Computed values

With HSEsol, we obtain for monoclinic CsTlTi2O5 [Cm] a calculated Eg of 4.18 eV. With optB88-vdW, we obtain for HfNBr [Pmmn] (at 4 GPa) a calculated Eg of 2.30 eV. Calculations on K2S [Fm-3m] (+3% uniaxial strain along [111], other dimensions held) with GW (G₀W₀@LDA) yield a calculated Eg of 4.02 eV. With r²SCAN, we obtain for hexagonal Ti2B2O [P-6m2] a calculated Eg of 0.00 eV. With HSE06, we obtain for cubic Rb2GeH6 [Fm-3m] a calculated Eg of 2.16 eV. Calculations on hexagonal LaNi5H3 [P6mm] with r²SCAN yield a calculated Eg of 0.00 eV. Calculations on hexagonal LaB2N3 [P-62m] with HSE06 yield a calculated Eg of 2.43 eV. Calculations on fluorite-type SrCl2 with PBE+D3 yield a calculated Eg of 5.31 eV. In experiments on it, the band gap is 7.5 eV (Cl K and L2). With WC, we obtain for tetragonal ordered NiGa0.5Al0.5 [P4/mmm] a calculated Eg of 0.00 eV. Calculations on diamond (C) (+1.6% strain along [001], no Poisson relaxation) with GFN1-xTB (tight binding) yield a calculated Eg of 5.81 eV. Experiment gives unstrained C (diamond, Fd-3m) a band gap of 5.4 eV (298 K). Calculations on monoclinic CaBiO2Br [P21/m] with DD-r²SCANH with spin-orbit coupling yield a calculated Eg of 4.89 eV. With HSE06, we obtain for MgGeO3 ilmenite a calculated Eg of 6.20 eV. In experiments on MgGeO3 (Pbca), the optical gap is 5.68 eV (polycrystal, 295 K, diffuse reflectance). Calculations on cubic K3BrO [Pm-3m] (constrained to the K3AuO lattice) with GLLB-SC yield a calculated Eg of 4.37 eV. Calculations on zinc-blende GaN [F-43m] with HSE06 yield a calculated Eg of 3.05 eV. In the lab, it shows a band gap of 3.3 eV (cubic). Calculations on rock-salt SrSe [Fm-3m] (+2.25% shear strain between [001] and [110]) with GW (G₀W₀@PBEsol) yield a calculated Eg of 3.37 eV. In the lab, unstrained SrSe (NaCl type, Fm-3m) shows a band gap of 3.81 eV (single crystal, 2 K, indirect, X conduction band to Γ valence band). With r²SCAN+U, we obtain for tetragonal ordered Cs0.5Rb0.5NiF3 [P4/mmm] a calculated Eg of 4.82 eV. With GGA-PBEsol, we obtain for trigonal Ni2CuAuSn4 [P-3m1] a calculated Eg of 0.00 eV. Calculations on monoclinic MgTeO4 [P21/c] with HSE06 yield a calculated Eg of 3.30 eV. Calculations on monoclinic BaBiO3 [C2/m] with HSE06 yield a calculated Eg of 0.68 eV. Calculations on monoclinic CoMnSe2 [Pc] with r²SCAN+rVV10 yield a calculated Eg of 0.77 eV. With HSE06, we obtain for Mn3As2 [P42/nmc] a calculated Eg of 1.21 eV. With r²SCAN, we obtain for orthorhombic CaPtSb [Pnma] a calculated Eg of 0.00 eV. With HSE06, we obtain for rhombohedral SrPdCl6 [R-3m] a calculated Eg of 1.75 eV. With r²SCAN, we obtain for orthorhombic BaGdAuSe3 [Cmcm] a calculated Eg of 1.62 eV.